FeCo3Ni12 [P4/mmm] was studied in MACE-MPA-0 (machine-learned potential), where its E_f equals -0.01 eV/atom.

In8RhU2 [P4/mmm] was studied in r2SCAN, where its closest Rh–In contact distance equals 2.75 Å, its nearest-neighbour In–In distance equals 2.96 Å and its closest U–In contact distance equals 3.25 Å.

Within HSE06, CsS6Sb [P21/c] is found to have a computed min. direct gap of 2.38 eV, a computed band gap with SOC of 2.30 eV and a computed lowest direct bandgap including spin-orbit interaction of 2.36 eV. When it is measured, the band gap is 2.25 eV (experimental gap quoted from McCarthy and Kanatzidis).

Mg_In in orthorhombic perovskite InLaO3 was studied in r²SCAN with HSE06 band edges, where its number of unpaired electrons in the +1 charge state equals 0.00, its number of unpaired electrons in the 0 charge state equals 1 and its number of unpaired electrons in the -1 charge state equals 0.00.

Ga2LaNi4Sr2 [C2/m] was studied in r2SCAN, where its closest Ni–Ga contact distance equals 2.42 Å, its closest La–Ni contact distance equals 2.87 Å and its closest Sr–Ni contact distance equals 3.04 Å.

Lu2O4Zn [P-3m1] was studied in r2SCAN, where its ρ equals 8.41 g/cc, its formation energy with respect to competing phases equals 128 meV/atom and its cohesive energy (E_coh) equals 6.17 eV/atom.

Within r²SCAN+rVV10, a (0 1 1) slab of BaS5Sn2 [Pccn] (top layer S, then S and S) is found to have a specific surface energy of 0.49 J/m^2.

Within r²SCAN+rVV10, BaSn4Te5 [Immm] is found to have a CBM effective mass of 0.14 m_e.